HSE06 run on cubic BST50 (Fm3̄m) finished: computed E_g = 3.27 eV; vs experimental value: Ba0.5Sr0.5TiO3 (alloy, Pm-3m): optical gap 3.05 eV (film, spin-coated at 5500 rpm on Si(100), annealed 850 C, reflectance Tauc plot)
PBEsol run on BN: monolayer hexagonal BN with 2 B removed, structure 053772 finished: net change in energy since the start = 1.60 eV
r²SCAN run on orthorhombic Pb₂DyTaO₆ (Imm2) finished: V/N = 15.8 A^3/atom
HSE06 run on trigonal SmMgCuAs₂ (P3m1) (remark: 4f levels left out) finished: computed E_g = 0.72 eV
HSE06@PBE run on monoclinic HfSnGe₄Si₂O₁₆ (C2/m) finished: computed E_g = 4.02 eV
vdW-DF-cx run on cubic strontium fluoride, +1.5% biaxial strain parallel to (110), zero out-of-plane strain (remark: doubtful) finished: m_h* (harmonic average over directions) = 2.181 m_e
r2SCAN+D4 run on alpha-MoCl3 (C2/m), no spin finished: V/N = 22.2 A^3/atom; vs experimental value: MoCl3 (C2/m): volume 22.22 Å³/atom (diffraction)
r²SCAN run on double perovskite Ca₂CrSbO₆ finished: crystallographic density D_x = 5.07 g/cm3, energy of cohesion = 5.31 eV per atom
r2SCAN+rVV10 run on rhombohedral Ge₂TeBr₂ (R3̄m) finished: V/N = 28.1 A^3/atom
PBEsol run on InAlP2 (P3m1), -4.5% biaxial strain in the (0001) plane finished: electron band mass = 0.36 m_e
HSE06@PBE run on (110)-oriented zinc-blende gallium arsenide surface, t_film = 18.3 Å finished: CBM depth below vacuum = 4.05 eV; vs experimental value: surface electron affinity 4.07 eV (single crystal, (110) face, photoelectric threshold minus gap)
PBEsol run on hexagonal beryllium (P6₃/mmc) finished: DOS within ~0.2 eV of E_F = 0.075 states/eV per atom, direction-averaged ω_p = 5.810 eV, free-carrier plasma energy in the ab plane = 6.201 eV, free-carrier plasma energy in the c direction = 4.936 eV, ρ_0λ averaged over transport directions = 18.50 10⁻¹⁶ Ω m², (ρλ)_ab = 16.64 10⁻¹⁶ Ω m²
r²SCAN run on orthorhombic CoRh₂Sn₃ (Amm2) finished: net magnetization = 0.00 μ_B/atom
r²SCAN run on ZnF2 (I4/m) finished: net magnetization = 0.00 μ_B/atom
B3LYP run on monoclinic Na₂LiY₃S₆ (C2/m) (remark: doubtful: it includes the strain energy of another functional's geometry) finished: formation energy referenced to the R3̄m phases of NaYS₂ and LiYS₂ = 6.734 meV/atom
PBEsol+DMFT at 600 K with a fixed double counting, paramagnetic run on orthorhombic Ti₂Mn₂H (Imma), double counting: fixed, kelvin: 600 finished: computed paramagnetic-phase band gap from dynamical mean-field theory = 0.0 eV, DMFT quasiparticle mass enhancement m*/m_b = 1.6, Sommerfeld parameter γ per f.u. in dynamical mean-field theory (DMFT) = 19.1 mJ/(mol K²), DMFT long-time local moment along one axis in the paramagnetic state, maximum over sites = 0.8 μB, largest equal-time local moment along one axis in DMFT = 2.28 μB